Laboratory data

When LiCaAlF6 (P-31c, Z = 2) is measured, the cell volume is 209 Å³.

When CsMgAsO4(H2O)6 (F-43m, 100 atoms per cell, X-ray diffraction) is measured, the cell volume is 1050 Å³.

When ZnSe (zincblende, F-43m, Z = 4, 298 K) is measured, the cell volume is 181 Å³.

Researchers measured C8H6N4S (P-1, Z = 2, 153 K, diffraction) and found that its cell volume is 407 Å³.

Researchers measured Sn2Au (Pbca, Z = 8, diffraction) and found that its cell volume is 569 Å³.

When CrO2 (rutile, P42/mnm, 6 atoms per cell) is measured, the cell volume is 57 Å³.

When C10H8BCl2N2 (P-1, 46 atoms per cell, 100 K, diffraction) is measured, the cell volume is 514 Å³.

When BaNd2BeO5 (P21/c, 36 atoms per cell, diffraction) is measured, the cell volume is 482 Å³.